With r2SCAN+rVV10 with HSE06 band edges, we obtain for the Mg_Cu defect in Cu3Ga3Te4Se2 in C2 (4c site at fractional coordinates (0.04, 0, 0.29), growth optimized for forming this defect) a formation energy with Fermi level at valence band top (charge +1) of 0.13 eV, a formation energy with Fermi level at valence band top (charge 0) of 1.44 eV and a formation energy with Fermi level at valence band top (charge -1) of 2.99 eV.

Calculations on an ordered Hg0.5Cd0.5Te(100) slab in P-4m2 (terminated by a half layer of HgTe over CdTe) with r2SCAN+rVV10 yield an outer atoms move out from slab middle (Hg) of -0.64 Å and an outer atoms move out from slab middle (Te) of 0.18 Å.

Calculations on Y2NiIr4Ge3 in P-4m2 with r²SCAN yield a net moment of 0.04 μB/atom.

With r²SCAN, we obtain for Ba2Pd5Ga4 in Fmmm an energy of formation of -0.73 eV/atom.

With r2SCAN with HSE06 band edges, we obtain for the Na_Ca defect in Li2CaGeO4 in I-42m (remark: further charges may be stable) a zero phonon line (electron capture at charge 0) of 4.95 eV, a relaxation energy (electron capture at charge 0) of 1.19 eV, a mean phonon energy (electron capture at charge 0) of 61 meV, a lower bound on the Huang Rhys factor (electron capture at charge 0) of 19.7, a classical barrier to nonradiative capture (electron capture at charge 0) of 2.97 eV and an emission peak if radiative (electron capture at charge 0) of 3.76 eV.

With HSE06, we obtain for interstitial Fe in amorphous Si2N2O (remark: this method missed its lab check in oxides; a learned potential made the glass; often inside a band) a standard deviation over sites of the vertical level above valence band (charge +1 to +2) of 0.61 eV.

With r²SCAN, we obtain for a MnIrSi(101) slab in Pnma (terminated by MnSi over Mn) a tensile surface stress averaged over directions of 0.4 N/m.

Calculations on KCeP4O12 in P21/c with r2SCAN+U yield a site moments (Ce) of 0.95 μB.

Calculations on Y2NbMnSi2 in P-4m2 with r²SCAN yield a mean Bader charge (Y) of 1.51 e, a mean Bader charge (Nb) of 0.61 e, a mean Bader charge (Mn) of 0.09 e and a mean Bader charge (Si) of -1.86 e.

With r²SCAN, we obtain for amorphous Sm0.9Zr0.1O1.55/4H-SiC (remark: a learned potential made the glass) an insulator density of 6.719 g/cm³ and an insulator's optical permittivity of 3.947.

With r2SCAN+U+rVV10, we obtain for Na2MnCl6 in R-3 an elastic constant (C11) of 40.9 GPa, an elastic constant (C12) of 15.2 GPa, an elastic constant (C13) of 9.4 GPa, an elastic constant (C33) of 23.1 GPa, an elastic constant (C44) of 9.2 GPa and an elastic constant (C14) of 1.1 GPa.

Calculations on RhPtSb2 in P-3m1 with PBEsol + spin-orbit coupling yield a phonon-limited resistivity at 300 K of 22.0 μΩ cm.

With r2SCAN+rVV10 with HSE06 band edges, we obtain for ZnSe(110) grown on SrTa4O11(11-20) a valence offset (film less substrate) of 2.01 eV and a conduction offset (film less substrate) of -0.56 eV.

With PBEsol, we obtain for Li9NSe3 in Pm-3m a static permittivity of 11.0.

With r²SCAN, we obtain for MgTa2N4 in P63mc a density of 8.77 g/cm³, an energy above competing phases of 107 meV/atom and a cohesive energy of 6.44 eV/atom.

Calculations on La4RuSn3 in Pmm2 with r²SCAN yield a net moment of 0.10 μB/atom.

With r²SCAN, we obtain for Ca2Ge7O16 in P-4b2 (remark: signs depend on the cell's orientation) a Pockels coefficient (r13) of 0.29 pm/V and a Pockels coefficient (r51) of -0.17 pm/V.

Calculations on a Zr2Ag(101) slab in I4/mmm (terminated by Ag over Zr) with r²SCAN yield a work function of 3.91 eV.

With r2SCAN+rVV10, we obtain for Ga5As3Se3 in Pmm2 (for T = 300 K) a median free path (heat carriers) of 88 nm, a median speed (heat carriers) of 2.0 km/s and a median lifetime (heat carriers) of 42 ps.

Experiment gives CdSe (wurtzite, P63mc) a pressure slope of the gap of 43 meV/GPa and a bulk modulus of 53 GPa. With r2SCAN+rVV10, we obtain for CdSe in P63mc a gap slope with pressure of 41.3 meV/GPa, a calculated gap slope with log volume of -2.23 eV, a calculated least direct gap slope with log volume of -2.23 eV and a hydrostatic bulk modulus of 54.0 GPa.

With a dielectric-dependent hybrid + spin-orbit coupling, we obtain for the β-Al0.25In0.25Ga1.5O3/β-Ga2O3 heterojunction on a (010) β-Al0.25In0.25Ga1.5O3 substrate (remark: this method failed a lab check: barrier for holes) a hole barrier from the first layer into the second of 0.004 eV.

Calculations on Ba2Co(AsO4)2 in P-1 with r2SCAN+U yield an isochoric specific heat at 298 K of 0.409 J/(g K).

With r²SCAN, we obtain for TiNbSi2As2 in P4mm a mean Bader charge (Ti) of 1.40 e, a mean Bader charge (Nb) of 1.19 e, a mean Bader charge (Si) of -0.47 e and a mean Bader charge (As) of -0.82 e.

Calculations on Rb3Be2F8 in R-3m with r²SCAN yield a mean Bader basin volume (Rb) of 24.3 Å³, a mean Bader basin volume (Be) of 1.3 Å³ and a mean Bader basin volume (F) of 16.1 Å³.

Calculations on a LiGaSb2(100) slab in Pca21 with r2SCAN+rVV10 yield a surface energy of 0.37 J/m2.

With r²SCAN, we obtain for La2Pd4Cu3 in Cmce a density of 9.19 g/cm³, an energy above competing phases of 59 meV/atom, a cohesive energy of 4.53 eV/atom and a states at Fermi level of 0.38 per eV per atom.

Calculations on CoAsS(010) grown on AlP(100) with r2SCAN+rVV10 with HSE06 band edges yield a valence offset (film less substrate) of 0.199 eV and a conduction offset (film less substrate) of -0.281 eV.

With HSE06, we obtain for a BaFe2Se4(100) slab in I4/m (7.7 Å thin film) a net moment of 0.86 μB/atom.

Calculations on a Mg2GeO4(110)/Bi2S3(100) junction with r2SCAN+rVV10 yield a work of separation of 0.816 J/m², a shortest distance across of 2.15 Å and an interface dipole of -0.354 eV.

Calculations on N on O's site in Bi4Ge3O12 in I-43d with r2SCAN with HSE06 band edges yield an emission width at 300 K (electron capture at charge 0) of 0.63 eV.

Calculations on trirutile Al2TeO6 with r²SCAN yield a shear modulus of 147 GPa and a Young's modulus of 362 GPa.

With PBEsol, we obtain for Ca5Bi2O2 in P4/mmm a mean electron mass of 0.16 m_e.